DFT results

Crystal; Symmetry; Case; lab value; Theory; Remark; Result
Al3HTe4; Cm; no spin; -; HSE06; -; calculated band gap 1.88 eV
ThPt2Si2; I4/mmm; -3.6% biaxial strain in the (100) plane, other dimensions held; -; LDA; -; density of states within about 0.2 eV of the Fermi level 0.455 states/eV per atom
Li2BC; R-3m; -; -; r2SCAN+rVV10; -; "least plasma energy over polarisations 0.84 eV; share of sunlight that a flat surface absorbs 44 %; plasmonic quality −ε1/ε2 at 633 nm 1.56; reflectance at 633 nm 77 %"
HfPtSi; F-43m; +1.2% biaxial strain in the (001) plane; -; PBEsol; -; "density 11.98 g/cm³; mean distance to the nearest neighbour 2.625 Å; shortest distance from Hf to its first shell of neighbours 2.625 Å; longest distance from Hf to its first shell of neighbours 2.625 Å; strain normal to the (001) plane -1.322 %"
L12 Ni3Pd; -; double counting: fixed, kelvin: 600; -; PBEsol+DMFT at 600 K with a fixed double counting, paramagnetic; -; "paramagnet's gap by DMFT 0.0 eV; mass enhancement by DMFT 2.2; electronic heat capacity coefficient γ by DMFT, per formula unit 82.6 mJ/(mol K²); paramagnet's largest lasting local moment along one axis by DMFT 0.4 μB; largest instantaneous local moment along one axis by DMFT 1.05 μB"
Tl2AcInTe4; I-42m; -; -; r2SCAN+rVV10; -; "density 7.85 g/cm³; energy above competing phases 54 meV/atom; cohesive energy 3.51 eV/atom"
monoclinic gallium sesquioxide (100); -; 18.2 Å film; surface electron affinity 4 eV (single crystal, (100) face, photoemission spectroscopy); HSE06@PBE; -; surface electron affinity 4.74 eV
rock-salt ScBi; Fm-3m; -; -; r2SCAN; -; volume 27.1 Å³/atom
fergusonite LaNbO4; C2/c; -; -; PBE; doubtful: it includes the strain energy of another functional's geometry; formation energy -3.11 eV/atom
UAuGe; P63/mmc; -; volume 21.16 Å³/atom (diffraction); r2SCAN; -; volume 22.2 Å³/atom
rock-salt NaBr; Fm-3m; -; -; r2SCAN; -; mean electron effective mass 0.33 m_e
CeMgPt; P-62m; -; -; r2SCAN; -; "largest atomic moment 1.01 μB; magnetisation 0.21 T; size of the spin polarisation at Fermi level 40 %"
C15 Pt2La; Fd-3m; -; volume 19.63 Å³/atom (diffraction); r2SCAN; -; volume 19.9 Å³/atom
lithium calcium orthosilicate; I-42m; -; -; r2SCAN+rVV10; -; formation energy -2.95 eV/atom
PbVO3Cl; P21/c; -; PbVO3Cl (Pnma): band gap 2.25 eV (powder, diffuse reflectance); HSE06; -; calculated band gap 2.80 eV
PtCrO4; P2/m; -; -; r2SCAN; -; "largest atomic moment 1.94 μB; magnetisation 0.38 T; size of the spin polarisation at Fermi level 100 %; lead of parallel spins over the best other order 14 meV per magnetic atom"